Calculated properties

Compound  Space group  Case  experiment  Functional  V/N [Å³/atom]
Na2Te  Fm-3m  +1.6% uniaxial strain along [110]  unstrained Na2Te (Fm-3m): volume 32.42 Å³/atom (diffraction)  rev-vdW-DF2  32.2
Co2Ge3Se8  #82  -  -  r2SCAN  24.8
Tb2TcIn  Fm-3m  -  -  r2SCAN+rVV10  22.9
body-centered cubic K  -  2 GPa  K (Im-3m) at ambient pressure: volume 71.77 Å³/atom (66 K, diffraction)  PET-OMAD-S (machine-learned potential)  51.1
Mg2Si  Fm-3m  -  volume 21.34 Å³/atom (diffraction)  LAK  21.0
Li  Im-3m  -  volume 21.05 Å³/atom (20 K, diffraction)  rSCAN  21.1
K5BiWO4  #4  -  -  r2SCAN  26.6
InAlO3  #160  -  -  r2SCAN  10.9
Lu3O4I  #166  -  -  r2SCAN  16.4
Ca4Ga3Si5  #25  -  -  PBEsol  20.5
ScNiSi  #189  -  ScNiSi (Pnma): volume 14.81 Å³/atom (diffraction)  r2SCAN  14.6
IrRu5  #187  -  -  PET-MAD-S 1.6 (machine-learned potential)  13.7
Rh  #225  -  volume 13.75 Å³/atom (diffraction)  r2SCAN  13.9
K2O  #62  -  K2O (Fm-3m): volume 22.22 Å³/atom (diffraction)  r2SCAN  19.8
TaNbBN  Cmcm  -  -  PBE  11.1
antifluorite Be2C  -  +3% (001) biaxial strain  unstrained Be2C (Fm-3m): volume 6.77 Å³/atom (diffraction)  PET-OMat-S (machine-learned potential)  7.2
ReO3  #136  -  ReO3 (Pm-3m): volume 13.02 Å³/atom (diffraction)  PBE  11.9
WSi  #221  -  -  PBEsol  13.9
D022 TaAl3  -  -  volume 15.75 Å³/atom (293 K, diffraction)  r2SCAN  15.6
NaBaPo3  #63  spin-restricted  -  r2SCAN+rVV10  40.7
LiCdI3  R3m  no spin  -  r2SCAN+rVV10  34.2
B2 AuZn  Pm-3m  -0.8% biaxial strain in the (001) plane  unstrained AuZn (Pm-3m): volume 16.23 Å³/atom (diffraction)  CHGNet 0.3.0 (machine-learned potential)  16.3
Mg3Sb  I4/mmm  -  -  r2SCAN  22.6
ZrW3N4  Pm-3m  -  -  PET-OMAD-S (machine-learned potential)  10.4